{"formula": "CaCr7O12", "sg": "#204", "xc": "SevenNet-0 (machine-learned potential)", "atomic volume [Å3/atom]": 10.3}
{"formula": "HgAuGaTe2I2", "sg": "#4", "xc": "r²SCAN+rVV10", "atomic volume [Å3/atom]": 35.1}
{"formula": "W2NbC2Si", "sg": "Cm", "xc": "r²SCAN+D3(BJ)", "atomic volume [Å3/atom]": 12.4}
{"formula": "ErAuO3", "sg": "P21/m", "xc": "r²SCAN", "atomic volume [Å3/atom]": 12.4}
{"formula": "CdSe", "sg": "R3m", "experiment": "CdSe (P63mc): volume 28.05 Å³/atom (diffraction)", "xc": "Stillinger-Weber (force field)", "atomic volume [Å3/atom]": 27.7}
{"formula": "rock-salt ScP", "sg": "Fm-3m", "experiment": "volume 18.74 Å³/atom (diffraction)", "xc": "r²SCAN", "atomic volume [Å3/atom]": 18.8}
{"formula": "Sc3TiC2", "sg": "#194", "case": "under 6 GPa pressure", "xc": "r²SCAN", "atomic volume [Å3/atom]": 16.0}
{"formula": "Mn2Fe5Co", "sg": "#156", "xc": "MEAM (force field)", "atomic volume [Å3/atom]": 11.8}
{"formula": "TiNi4Pt", "sg": "#216", "xc": "r²SCAN", "atomic volume [Å3/atom]": 12.0}
{"formula": "niobium dioxide", "sg": "#205", "experiment": "NbO2 (I41/a): volume 11.59 Å³/atom (diffraction)", "xc": "GGA-PBEsol", "atomic volume [Å3/atom]": 10.6}
{"formula": "β-AgMgSb", "experiment": "AgMgSb (I-4c2): volume 22.27 Å³/atom (diffraction)", "xc": "r²SCAN", "atomic volume [Å3/atom]": 22.5}
{"formula": "KYZnTe3", "sg": "#63", "xc": "r²SCAN+rVV10", "atomic volume [Å3/atom]": 32.4}
{"formula": "TiNbN2", "sg": "P4/mmm", "xc": "mBEEF", "atomic volume [Å3/atom]": 10.0}
{"formula": "niobium digermanide", "sg": "#180", "xc": "GGA-PBEsol", "atomic volume [Å3/atom]": 15.9}
{"formula": "InTaO4", "sg": "Cmmm", "experiment": "InTaO4 (P2/c): volume 11.98 Å³/atom (diffraction)", "xc": "PET-OMat-S (machine-learned potential)", "atomic volume [Å3/atom]": 12.8}
{"formula": "La2Pt4CuSn3", "sg": "P-4m2", "xc": "r²SCAN", "atomic volume [Å3/atom]": 21.8}
{"formula": "Zr2SeS2", "sg": "C2/c", "xc": "r²SCAN", "atomic volume [Å3/atom]": 21.3}
{"formula": "Zr6GeBi2", "sg": "P-62m", "case": "P-62m order with 42% unlike pairs", "xc": "MACE-MPA-0 (machine-learned potential)", "atomic volume [Å3/atom]": 22.6}
{"formula": "cadmium tellurate", "sg": "#13", "xc": "r²SCAN", "atomic volume [Å3/atom]": 12.8}
{"formula": "Pt2AlSi3", "sg": "#115", "xc": "r²SCAN", "atomic volume [Å3/atom]": 16.0}
{"formula": "Bi4SSe5", "sg": "#12", "xc": "HSE", "atomic volume [Å3/atom]": 30.8}
{"formula": "Gd5ScTeO12", "sg": "#1", "xc": "MACE-MPA-0 (machine-learned potential)", "atomic volume [Å3/atom]": 14.1}
{"formula": "C18H10Cl2O2S2", "sg": "#2", "case": "under 3 GPa pressure", "experiment": "C18H10Cl2O2S2 (P-1) at ambient pressure: volume 11.20 Å³/atom (130 K, diffraction)", "xc": "r²SCAN+D3(BJ)", "atomic volume [Å3/atom]": 9.6}
{"formula": "Fe2Sb2O7", "sg": "#12", "xc": "PET-OMat-S (machine-learned potential)", "remark": "not the ground state; doubtful: it relaxed to a cell whose proportions differ from the given one's by over 8%", "atomic volume [Å3/atom]": 14.8}
{"formula": "C10H22O4SeSn2", "sg": "#2", "xc": "r²SCAN+rVV10", "atomic volume [Å3/atom]": 9.8}
{"formula": "Ti2TaMoSi4", "sg": "#25", "xc": "PET-OMat-S (machine-learned potential)", "atomic volume [Å3/atom]": 15.3}
{"formula": "pyrochlore indium disilicate", "case": "-1% (001) biaxial strain", "experiment": "unstrained In2Si2O7 (C2/m): volume 11.89 Å³/atom (300 K, diffraction)", "xc": "MACE-MPA-0+D3(BJ) (machine-learned potential)", "atomic volume [Å3/atom]": 9.6}
{"formula": "ScHfAu2", "sg": "#225", "xc": "vdW-DF3-opt2", "atomic volume [Å3/atom]": 19.1}
{"formula": "V3Cr5", "sg": "#123", "case": "+1% (110) biaxial strain", "xc": "SevenNet-0 (machine-learned potential)", "atomic volume [Å3/atom]": 12.1}
{"formula": "Sr2Bi2O5", "sg": "#62", "xc": "r²SCAN", "atomic volume [Å3/atom]": 19.0}
{"formula": "Ni2FeO4", "sg": "#227", "xc": "r²SCAN+U", "atomic volume [Å3/atom]": 10.1}
{"formula": "shcherbinaite (vanadium pentoxide)", "case": "-0.5% (001) biaxial strain", "experiment": "unstrained V2O5 (Pmmn): volume 12.65 Å³/atom (diffraction)", "xc": "r²SCAN", "atomic volume [Å3/atom]": 12.8}